Bulk modulus, by material and method

franklinite (ZnFe2O4). Experiment gives 174 GPa (powder, synchrotron X-ray diffraction in He or Ne), 178 GPa (spinel, powder, 298 K, isothermal, 3rd-order Birch-Murnaghan fit, K' free, high-pressure X-ray diffraction), 182.4 GPa (from ultrasonic elastic constants of Li et al.) and 166 GPa (normal spinel, powder). Calculations give 155 GPa with DFT-PBE, 186 GPa with DFT-HSE06 and 159 GPa with PBE+U.

Ce7Ni3 (P63mc). Measurements give 24.6 GPa (298 K, isothermal). Calculations give 33.4 GPa with BLYP, 51.2 GPa with DFT-PBE and 30.1 GPa with RPBE.

bixbyite Mn2O3 (Ia-3). Experiment gives 169.1 GPa (powder, synchrotron X-ray diffraction in a diamond anvil cell). Calculations give 189.6 GPa with DFT-PBEsol.

andradite (Ca3Fe2Si3O12). In the lab it is 159 GPa (andradite, single crystal, isothermal, static compression), 157 GPa (andradite, garnet, single crystal, 298 K, adiabatic, 96 mol% andradite) and 158.8 GPa (andradite, 298 K). Calculations give 153 GPa with DFT-HSE06, 154 GPa with PBE0 and 155 GPa with DFT-r2SCAN.

modderite (CoAs). Experiment gives 123 GPa (MnP-type orthorhombic, high-pressure diffraction). Calculations give 162 GPa with DFT-r2SCAN, 180 GPa with DFT-PBEsol and 154.7 GPa with SevenNet-l3i5 (machine-learned potential).

antifluorite Be2B (Fm-3m). In the lab it is 126 GPa (ceramic, ultrasonic velocity). Calculations give 149 GPa with DFT-PBEsol, 148 GPa with DFT-r2SCAN and 152 GPa with PBE0.

ZrMo2O8 (C2/m). Experiment gives 19.1 GPa (δ). Calculations give 31 GPa with r2SCAN+rVV10.

α-P4S3. Experiment gives 5.9 GPa (α, 298 K, isothermal). Calculations give 11 GPa with r2SCAN+rVV10.